KAlSbH [R3m], +2% biaxial strain in the (0001) plane, other dimensions held by WC → calculated band gap 1.7 eV
Ag1 Pd1 Te1 [F-43m] by DFT-r2SCAN → Fermi-level density of states 0.47 per eV per atom
TbScO3 [Pnma] by DFT-HSE06 → V/N 12 A^3/atom; vs experiment: volume 12.39 Å³/atom (diffraction)
rhombohedral LaNiO3, at 300 K by r2SCAN+U (remark: metallic, and in good metals electrons carry most of the heat; the lattice part leaves out scattering by electrons, so may be too high) → κL 3.6 W/m-K, phonon thermal conductivity of the isotopically pure crystal 3.6 W/m-K, lattice thermal conductivity at a grain size of 100 nm 3.3 W/m-K, phonon thermal diffusivity Dph 1.2 mm²/s, CV 3.01 MJ/(m³ K), heat-capacity-weighted mean anharmonic linewidth relative to frequency (%) 3.7
Al2 Fe1 Ni1 Rh2 Ti2 [P-4m2] by DFT-r2SCAN → d ln μ/d ln V of the magnetic moment μ 6.44, incompressibility K 183 GPa
Cr2VWN4 [P3m1] by PET-OMat-S (machine-learned potential) → V/N 10 A^3/atom
Co7Pt [Fm-3m] by DFT-r2SCAN → V/N 12 A^3/atom
Cu1 Ga1 Ge1 Te4 [I-4] by r2SCAN with independent particles and HSE06's gap → variation of the optical absorption onset with polarisation 0.14 eV, high-frequency dielectric constant ε∞ in the independent-particle approximation 11.78, theoretical maximum solar cell efficiency for a film 500 nm thick 16.2 %, α(589 nm) 32.01 per μm